## GeTe2 [I-42d], holes
r²SCAN + SOC results
remark: The undoped crystal's own electrons and holes change the coefficient by 10 μV/K or more up to 10¹⁹ per cm³ at 600 K and up to 10²⁰ at 900 K, and the second set's often at heavier doping and lower temperature too. Those values, of which some even have their sign reversed, hang on the gap, and on giving electrons and holes the same relaxation time. r2SCAN usually makes a gap too narrow. HSE06 gives these bands a gap of 0.61 eV
thermoelectric power at 900 K and a carrier density of 1e+18 cm⁻³: -23 μV/K
thermoelectric power at 900 K and a carrier density of 1e+19 cm⁻³: 69 μV/K
thermoelectric power at 900 K and a carrier density of 1e+20 cm⁻³: 225 μV/K
thermoelectric power at 900 K and a carrier density of 1e+21 cm⁻³: 115 μV/K

## beryllium chloride [P4<sub>2</sub>/nmc, No. 137]
r²SCAN+rVV10 results
Λ<sub>50</sub> at room temperature (phonon BTE, r2SCAN): 16.5 nm
isotropic average of the lattice thermal conductivity tensor at room temperature without isotopic disorder (phonon Boltzmann equation, r2SCAN meta-GGA): 3.24 W/(m K)
four-phonon (4ph) share of scattering among the phonons responsible for heat transport at room temperature from the Peierls–Boltzmann equation in r2SCAN: 10.0 %
largest principal value of the lattice thermal conductivity tensor at room temperature from r²SCAN with van der Waals interactions: 4.5 W/(m K)

## orthorhombic P(010) on a cubic PbS(100) substrate
r²SCAN+rVV10 with HSE06 band edges results
VBO (P relative to PbS): -0.0506 eV
CBO (P relative to PbS): -0.101 eV

## cubic triuranium silicide
r2SCAN results
shear modulus G: 78.4 GPa
Young's modulus E: 198 GPa
Poisson's ratio σ: 0.26
density: 16.1 g cm⁻³
bulk modulus B: 141 GPa
universal anisotropy index A^U: 2.8
experiment: U3Si (I4/mcm): Young's modulus 189.27 GPa (293 K), density 15.6 g/cm³, bulk modulus 101.8 GPa

## La<sub>2</sub>Mg<sub>5</sub>Ag<sub>5</sub> [Pmmm, No. 47]
r2SCAN results
R(450 nm): 51 %
R(550 nm): 66 %
R(633 nm): 71 %
R(650 nm): 72 %

## Rb3Pr3ZrS8 [R-3m]
r²SCAN+rVV10 shifted to the HSE06 gap results
remark: 4f levels left out
calculated energy difference ΔE (absorption onset minus band gap): 0.44 eV
absorption threshold for vertical transitions at α = 10 μm⁻¹: 3.43 eV
589 nm absorption coefficient due to k-conserving transitions: 0.00 per μm
theoretical maximum power conversion efficiency of a 0.5 μm thick solar cell from direct absorption: 3.5 %

## CdMgPt<sub>2</sub>Al [I-4m2, No. 119]
optPBE-vdW results
lowest Γ-point phonon frequency excluding acoustic modes (imaginary reported as negative): 68.65 cm⁻¹

## ordered CdSe<sub>0.5</sub>S<sub>0.5</sub> [P3m1, No. 156]
r²SCAN+rVV10 shifted to the HSE06 gap results
long-wavelength index of refraction: 2.38
high-frequency dielectric constant: 5.66
n at 589 nm: 2.60
birefringence Δn at long wavelengths: 0.010
optical birefringence at 589 nm: 0.100
absorption threshold for vertical transitions at α = 1 μm⁻¹: 1.78 eV
experiment: CdSe0.5S0.5 (alloy, P63mc): refractive index 2.35 (film, transmission)

## HgSeCl [P-1]
r²SCAN+rVV10 results
energy above the convex hull: 61 meV atom⁻¹
atomisation energy per atom: 2.08 eV atom⁻¹
density: 6.48 g cm⁻³
DFT+SOC formation energy: -0.493 eV atom⁻¹

## Mg<sub>6</sub>ZrO<sub>8</sub> [Fm-3m, No. 225], lithium dopant on a magnesium site
r²SCAN with HSE06 band edges results
remark: further charges may be stable; The perfect crystal gains by a distortion that a defect or a carrier set off in another calculation, so it is probably unstable at 0 K, and these numbers are for the undistorted form
300 K emission peak width (FWHM) for capture of a CBM electron by the 0 charge state: 0.70 eV

## GdMoO<sub>4</sub>Cl [C2/m, No. 12]
r²SCAN and HSE06 results
highest polar LO phonon frequency: 1000 cm⁻¹

## Ba<sub>3</sub>Te<sub>2</sub>S [P-3m1, No. 164], n-type conduction
r²SCAN + SOC results
thermoelectric power at 900 K and a carrier density of 1e+18 cm⁻³: -638 μV/K
thermoelectric power at 900 K and a carrier density of 1e+19 cm⁻³: -440 μV/K
thermoelectric power at 900 K and a carrier density of 1e+20 cm⁻³: -247 μV/K
thermoelectric power at 900 K and a carrier density of 1e+21 cm⁻³: -83 μV/K

## RbAu(IO<sub>3</sub>)<sub>4</sub> [C2, No. 5], T = 300 K
r2SCAN results
a-axis lattice thermal conductivity: 1.1 W/(m K)
b-axis lattice thermal conductivity: 0.56 W/(m K)
κ<sub>ph</sub> ∥ c: 1.1 W/(m K)

## CaSi2O5 [P-1], electrons
HSE06 + SOC results
thermoelectric power at 600 K and a carrier density of 1e+18 cm⁻³: -482 μV/K
thermoelectric power at 600 K and a carrier density of 1e+19 cm⁻³: -287 μV/K
thermoelectric power at 600 K and a carrier density of 1e+20 cm⁻³: -116 μV/K

## K<sub>2</sub>SrCeSe<sub>4</sub> [P2/m, No. 10], T = 600 K
r²SCAN+rVV10 results
cubic anharmonic force as a percentage of the harmonic force at classical thermal displacements: 30
percentage contribution of four-phonon processes to the scattering of heat-carrying phonons: 20
percentage contribution of tunneling to thermal conductivity: 13

## SrBiMnSbO6 [Pc]
HSE06 results
magnitude of the largest Mn magnetic moment within atomic spheres: 4.21 μ_B